Calculated properties

According to r2SCAN+rVV10 shifted to the HSE06 gap, C13H11NO5 in P-1 has a RI (long-wavelength limit) of 1.80, a high-frequency dielectric constant ε∞ of 3.25, a real refractive index (589 nm) of 1.88, a double refraction at long wavelengths of 0.422, a Δn(589 nm) of 0.492 and an Abbe coefficient of 13. At the r2SCAN shifted to the HSE06 gap level, GaO4Ta in Pbcn shows a RI (long-wavelength limit) of 2.12, a high-frequency dielectric constant ε∞ of 4.51, a real refractive index (589 nm) of 2.17, a double refraction at long wavelengths of 0.044, a Δn(589 nm) of 0.056 and an Abbe coefficient of 32. According to r2SCAN shifted to the HSE06 gap, CoINaO6 in P312 has a RI (long-wavelength limit) of 2.05, a high-frequency dielectric constant ε∞ of 4.21, a real refractive index (589 nm) of 2.14, a double refraction at long wavelengths of 0.274, a Δn(589 nm) of 0.339 and an Abbe coefficient of 13. Measurements on Bi12O20Ti (I23) find a refractive index of 2.56. According to r2SCAN shifted to the HSE06 gap + spin-orbit coupling, sillenite-type Bi12O20Ti has a RI (long-wavelength limit) of 2.38, a high-frequency dielectric constant ε∞ of 5.68, a real refractive index (589 nm) of 2.50, an Abbe coefficient of 15, an energy at which direct absorption first reaches 1 per micrometre of 3.52 eV and a theoretical absorption onset energy minus bandgap of 0.28 eV. According to r2SCAN+rVV10 shifted to the HSE06 gap, C14H12BrN5O2 in P-1 has a RI (long-wavelength limit) of 1.85, a high-frequency dielectric constant ε∞ of 3.42, a real refractive index (589 nm) of 1.94, a double refraction at long wavelengths of 0.428, a Δn(589 nm) of 0.550 and an Abbe coefficient of 10. At the r2SCAN+rVV10 shifted to the HSE06 gap level, C4H7NO5 in P212121 shows a RI (long-wavelength limit) of 1.61, a high-frequency dielectric constant ε∞ of 2.60, a real refractive index (589 nm) of 1.63, a double refraction at long wavelengths of 0.039, a Δn(589 nm) of 0.042 and an Abbe coefficient of 62. According to r2SCAN+rVV10 shifted to the HSE06 gap, Br6Li2SbTl in R-3 has a RI (long-wavelength limit) of 2.11, a high-frequency dielectric constant ε∞ of 4.46, a real refractive index (589 nm) of 2.26, a double refraction at long wavelengths of 0.023, a Δn(589 nm) of 0.029 and an Abbe coefficient of 9.2. At the r2SCAN shifted to the HSE06 gap level, AgInO(SeO4) in C2/c shows a RI (long-wavelength limit) of 1.90, a high-frequency dielectric constant ε∞ of 3.59, a real refractive index (589 nm) of 1.95, a double refraction at long wavelengths of 0.039, a Δn(589 nm) of 0.043 and an energy at which direct absorption first reaches 1 per micrometre of 2.90 eV. At the r2SCAN+rVV10 shifted to the HSE06 gap level, C18H15ClO4 in P21 shows a RI (long-wavelength limit) of 1.72, a high-frequency dielectric constant ε∞ of 2.96, a real refractive index (589 nm) of 1.76, a double refraction at long wavelengths of 0.172, a Δn(589 nm) of 0.194 and an Abbe coefficient of 23. In experiments on Cl3CuK (P21/c), the refractive index is 1.9 (at 589 nm, greatest principal value). At the r2SCAN shifted to the HSE06 gap level, sanguite (Cl3CuK) shows a RI (long-wavelength limit) of 1.79, a high-frequency dielectric constant ε∞ of 3.21, a real refractive index (589 nm) of 1.86, a double refraction at long wavelengths of 0.251, a Δn(589 nm) of 0.329 and an Abbe coefficient of 12. According to r2SCAN+rVV10 shifted to the HSE06 gap, Br3PRb in P-1 has a RI (long-wavelength limit) of 1.92, a high-frequency dielectric constant ε∞ of 3.68, a real refractive index (589 nm) of 2.00, a double refraction at long wavelengths of 0.240, a Δn(589 nm) of 0.294 and an Abbe coefficient of 15. At the r2SCAN+rVV10 shifted to the HSE06 gap level, C15H6BrNO3 in P-1 shows a RI (long-wavelength limit) of 1.98, a high-frequency dielectric constant ε∞ of 3.92, a real refractive index (589 nm) of 2.16, a double refraction at long wavelengths of 0.677, a Δn(589 nm) of 0.915 and an energy at which direct absorption first reaches 1 per micrometre of 2.68 eV.